{"formula": "FeCoAl", "sg": "P3m1, No. 156", "xc": "DFT (r2SCAN)", "cell volume per atom [Å3/atom]": 11.6}
{"formula": "iridium monosilicide", "sg": "P21/c, No. 14", "case": "under biaxial strain of +1.2% in the (001) plane", "xc": "hybrid DFT (HSE06)", "cell volume per atom [Å3/atom]": 13.7, "observed": "unstrained IrSi (Pnma): volume 13.99 Å³/atom (diffraction)"}
{"formula": "Cr5B3", "sg": "I4/mcm, No. 140", "xc": "BEEF-vdW", "cell volume per atom [Å3/atom]": 9.2, "observed": "volume 9.18 Å³/atom (diffraction)"}
{"formula": "LaAg3Si2", "sg": "Cmmm, No. 65", "xc": "HISS+SOC", "cell volume per atom [Å3/atom]": 19.5}
{"formula": "Ga6As5Sb", "sg": "Pmm2", "xc": "GFN1-xTB (tight binding)", "cell volume per atom [Å3/atom]": 24.9}
{"formula": "La2TaNb3Co4", "sg": "C222, No. 21", "xc": "PET-OMat-S (machine-learned potential)", "cell volume per atom [Å3/atom]": 19.2}
{"formula": "CaClI", "sg": "C2/m, No. 12", "case": "[001] axis strained uniaxially by +1.5%", "xc": "rVV10", "cell volume per atom [Å3/atom]": 34.3}
{"formula": "TaZr3CN3", "sg": "P4mm, No. 99", "xc": "vdW-DF3-opt2", "cell volume per atom [Å3/atom]": 11.8}
{"formula": "SnRuIrO6", "sg": "P42nm", "xc": "DFT (r2SCAN)", "cell volume per atom [Å3/atom]": 11.1}
{"formula": "Ba2BiRhO5", "sg": "Ima2", "xc": "r2SCAN+rVV10", "cell volume per atom [Å3/atom]": 16.1}
{"formula": "YPdAsP", "sg": "P4/nmm, No. 129", "xc": "MACE-MPA-0 (machine-learned potential)", "cell volume per atom [Å3/atom]": 18.9}
{"formula": "Rb2CoVS4", "sg": "Fddd", "xc": "r2SCAN+rVV10", "cell volume per atom [Å3/atom]": 25.9}
{"formula": "Ru3CuAl2", "sg": "P3m1, No. 156", "xc": "DFT (r2SCAN)", "cell volume per atom [Å3/atom]": 13.7}
{"formula": "Sc2In2AlN5", "sg": "R3m, No. 160", "case": "R3m-ordered, unlike-pair fraction 25%", "xc": "DFT-PBEsol", "cell volume per atom [Å3/atom]": 11.2}
{"formula": "zinc germanium nitride", "sg": "I-42d, No. 122", "xc": "hybrid DFT (HSE06)", "cell volume per atom [Å3/atom]": 11.3, "observed": "ZnGeN2 (Pna21): volume 11.40 Å³/atom (diffraction)"}
{"formula": "B2 ScRh", "xc": "r2SCANh", "cell volume per atom [Å3/atom]": 16.4, "observed": "volume 16.45 Å³/atom (diffraction)"}